[DFT (PBEsol)] intermetallic CoIn (space group No. 191): volume = 16.8 Å³ per atom
[r2SCAN meta-GGA] titanium nickel rhodium arsenide Ti3Ni2Rh2As4 (space group No. 6): volume = 15.3 Å³ per atom
[r2SCAN+rVV10] cesium scandium plutonium selenide Cs3ScPu2Se6 (space group No. 12): volume = 32.0 Å³ per atom
[r2SCAN meta-GGA] MgCu2SnS4 (space group P-42m): volume = 20.5 Å³ per atom
[DFT (PBEsol)] Ga5AlP3Sb3 (space group No. 156): volume = 24.2 Å³ per atom
[r2SCAN meta-GGA] Hf4PbGeAs6 (space group I-42m): volume = 19.8 Å³ per atom
[rev-vdW-DF2] indium gallium sulfide InGaS2 (space group No. 12): volume = 24.2 Å³ per atom
[r2SCAN+U] lithium iron aluminum oxide Li3FeAl2O6 (space group No. 12): volume = 8.4 Å³ per atom
[TPSS] TiNb2 (space group Fd-3m): volume = 18.5 Å³ per atom
[r2SCAN meta-GGA] Hg2STe (space group No. 160): volume = 30.6 Å³ per atom
[r2SCAN meta-GGA] intermetallic TiNb2Al9 (space group No. 164): volume = 15.6 Å³ per atom
[DFT (PBEsol)] calcium scandium sulfide CaScS2 (space group No. 166): volume = 19.2 Å³ per atom
[r2SCAN meta-GGA] Dy2O2Te (space group No. 139): volume = 19.0 Å³ per atom; vs measured: volume 19.09 Å³/atom (diffraction)
[DFT (PBEsol)] CaMg5Ta2O2N6 (space group No. 7): volume = 10.5 Å³ per atom
[r2SCAN+rVV10] hafnium titanium selenide HfTiSe4 (space group No. 10): volume = 23.7 Å³ per atom
[r2SCAN+rVV10] Fr5AgO2Te (space group No. 123): volume = 40.3 Å³ per atom
[DFT (PBEsol)] intermetallic Fe3Ir (space group No. 123): volume = 12.3 Å³ per atom
[SevenNet-0 (machine-learned potential)] intermetallic Ru3CoCu6Al2 (space group No. 8) (remark: doubtful: it relaxed to a cell whose proportions differ from the given one's by over 8%): volume = 12.7 Å³ per atom
[r2SCAN meta-GGA] manganese palladium germanide Mn3Pd4Ge (space group No. 139): volume = 14.8 Å³ per atom
[r2SCAN+rVV10] lithium niobium vanadium sulfide Li2NbVS4 (space group No. 51): volume = 15.2 Å³ per atom
[PET-OMAD-S+D3(BJ) (machine-learned potential)] potassium tantalum niobium oxide K2TaNbO6 (space group No. 160), 1 + 1 superlattice (remark: doubtful): volume = 12.5 Å³ per atom
[r2SCAN meta-GGA] Sc4GaC2S (space group No. 187): volume = 16.4 Å³ per atom
[r2SCAN meta-GGA] CsVOBrCl3 (space group No. 1), -1% biaxial strain in the (100) plane: volume = 28.8 Å³ per atom
[DFT-LDA] C12H12S4 (space group No. 14), at 4 GPa: volume = 8.1 Å³ per atom; vs measured: C12H12S4 (P21/c) at ambient pressure: volume 10.66 Å³/atom (296 K, diffraction)
[DFT (PBEsol)] strontium gold nitride Sr4Au2N (space group No. 139): volume = 28.5 Å³ per atom
[DFT (PBEsol)] intermetallic Cs3Rb3Bi2 (space group No. 156): volume = 52.6 Å³ per atom
[vdW-DF] intermetallic AgSn2 (space group No. 225), +0.8% biaxial strain in the (111) plane: volume = 28.5 Å³ per atom
[r2SCAN meta-GGA] Al6N2PAs3 (space group P3m1): volume = 18.0 Å³ per atom
[MACE-MPA-0 (machine-learned potential)] Fe4HfSi3 (space group P4/mmm), -3% biaxial strain in the (001) plane: volume = 11.2 Å³ per atom
[DFT (PBEsol)] B19 WIr, +1.6% biaxial strain in the (001) plane: volume = 15.0 Å³ per atom; vs measured: unstrained WIr (Pmma): volume 14.78 Å³/atom (diffraction)
[r2SCAN meta-GGA] palladium platinum antimonide PdPtSb4 (space group No. 14): volume = 23.0 Å³ per atom
[r2SCAN meta-GGA] intermetallic PdAgGa2 (space group No. 216): volume = 16.1 Å³ per atom